DFT results

HfInZn<sub>2</sub> [P4/mmm]; r2SCAN meta-GGA; plasma energy: 5.17 eV; Fermi-surface rms average of v<sub>F</sub>: 7.73 ×10⁵ m/s; electrical resistivity times electron MFP: 15.5 ×10⁻¹⁶ Ω m²; ω<sub>p</sub>,min: 5.01 eV; Drude plasma energy (maximum over directions): 5.47 eV; ρλ product along the best axis: 13.2 ×10⁻¹⁶ Ω m²
GePd<sub>5</sub> [C2/m]; HSE06 hybrid DFT; volume: 14.9 Å³/atom
CdCl<sub>6</sub>GeLi<sub>2</sub> [R3]; r2SCAN with spin–orbit coupling; VB spin splitting: 8 meV; SOC-induced conduction-band spin splitting: 1 meV
BaCaHSb [P-6m2]; B1WC; volume: 27.4 Å³/atom
Mg<sub>2</sub>PoSe [I-42d]; HSE06 hybrid DFT; calculated smallest direct gap: 2.33 eV; calculated SOC-corrected band gap: 1.83 eV; calculated E<sub>g</sub>^dir (with SOC): 1.83 eV
3R-silver indium oxide; HSEsol; calculated VBM–CBM gap: 1.64 eV; vs experiment: band gap 2.05 eV (3-layer polytype, powder, diffuse reflectance)
AuO<sub>3</sub>Sr<sub>2</sub> [Immm]; r2SCAN meta-GGA; ε<sub>2</sub> at 3 eV excluding the intraband (Drude) term: 0.90; ε<sub>2</sub> at 5 eV excluding the intraband (Drude) term: 5.2
AlCoLi<sub>4</sub>O<sub>6</sub> [C2]; r2SCAN+U; EFG V<sub>zz</sub> (Co): -16.2 ×10²¹ V/m²; asymmetry parameter η of the Co EFG tensor: 0.40; unsigned quadrupole coupling constant (QCC) of Co: 164 MHz; position of the highest-frequency peak in the cobalt NQR spectrum: 34.6 MHz; EFG V<sub>zz</sub> (Al): 0.33 ×10²¹ V/m²; asymmetry parameter η of the Al EFG tensor: 0.07
NaFe(SO4)F [C2/c]; r2SCAN+U shifted to the HSE06 gap; real part of the refractive index at 589 nm with the electric field 4° off the a axis: 1.61; refractive index (589 nm, nearly ⊥ ab plane): 1.62; refractive index for 589 nm light polarised parallel to the b-axis: 1.63
Bi<sub>8</sub>Cu<sub>3</sub>La<sub>4</sub> [P-4m2]; r2SCAN+rVV10; volumetric mass density: 9.61 g/cm3
Hf<sub>2</sub>Cu contact to diamond (100); r2SCAN with HSE06 band edges (remark: this method failed its lab check); electron injection barrier: 3.99 eV; hole injection barrier: 1.31 eV
WO3 [P212121], (001) surface, ending in O over WO2, from the bulk band edges; r2SCAN meta-GGA; surface electron affinity: 6.07 eV; vs experiment: WO3 (P21/c): surface electron affinity 6.4 eV
MgHfBi [P4/nmm], (100) surface, 6.5 Å film; HISS+SOC; WF: 3.94 eV
V2CO [P4/mmm]; r2SCAN meta-GGA (remark: not the ground state; doubtful); softest optical mode frequency at q = 0 (negative if unstable): 157.7 cm⁻¹
Ti4CoNi [P4/mmm]; r2SCAN meta-GGA; maximum ρλ over the transport axes: 16.4 ×10⁻¹⁶ Ω m²; current spin polarisation P: 19 %
Rb4H2BrCl [P2/m]; r2SCAN+rVV10; formation energy from the elements: -1.19 eV/atom
Al<sub>9</sub>NiSr [P6<sub>3</sub>/mmc]; r2SCAN meta-GGA; ε<sub>2</sub> at 0.5 eV excluding the intraband (Drude) term: 68; ε<sub>2</sub> at 0.75 eV excluding the intraband (Drude) term: 73; ε<sub>2</sub> at 1 eV excluding the intraband (Drude) term: 56; ε<sub>2</sub> at 1.25 eV excluding the intraband (Drude) term: 58; ε<sub>2</sub> at 1.5 eV excluding the intraband (Drude) term: 48; ε<sub>2</sub> at 2 eV excluding the intraband (Drude) term: 37
Cd<sub>4</sub>STe<sub>3</sub> [Pmn2<sub>1</sub>], (110)-oriented surface, top layer CdS, then CdTe; r2SCAN+rVV10; mean of the two principal surface stresses (tension positive): 0.1 N/m
LiRbSe<sub>3</sub>Th [Cmcm]; r2SCAN+rVV10; average electron effective mass: 0.89 m₀
orthorhombic strontium bismuth niobate, Cr replacing Nb; r2SCAN with HSE06 band edges; zero-phonon line for hole capture in charge state -1: 1.85 eV; Franck–Condon shift for hole capture at charge -1: 0.90 eV; average phonon energy ⟨ħω⟩ for hole trapping at a defect of charge -1: 62 meV; lower bound to the Huang-Rhys S factor for hole capture at a centre in charge state -1: 14.4; ΔE<sub>b</sub> (classical, nonradiative hole capture, q = -1): 0.26 eV; E<sub>em</sub> (radiative h⁺ capture, initial charge -1): 0.96 eV
Fe<sub>4</sub>Mg<sub>3</sub>Mo<sub>6</sub>O<sub>24</sub> [P-1]; r2SCAN+U shifted to the HSE06 gap; calculated absorption onset energy minus bandgap: 0.07 eV; direct optical absorption onset E<sub>onset</sub> at 10 μm⁻¹: 3.93 eV; α at 589 nm (direct transitions only): 2.2 per μm; photovoltaic efficiency limit of a 0.5 μm film from direct optical transitions: 21.6 %
Ir<sub>7</sub>La<sub>2</sub> [R-3m]; r2SCAN meta-GGA; ε<sub>1</sub> at 633 nm: -7.1; imaginary part of the dielectric function at 633 nm: 33
TiNbI6 [C2/m]; r2SCAN+U+rVV10; formation energy relative to the convex hull: 38 meV per atom; volumetric mass density: 5.07 g/cm3; formation energy per atom including spin-orbit coupling: -0.730 eV/atom
Ba<sub>6</sub>PdSe<sub>5</sub> [C2/m]; HSE06 hybrid DFT; calculated VBM–CBM gap: 2.12 eV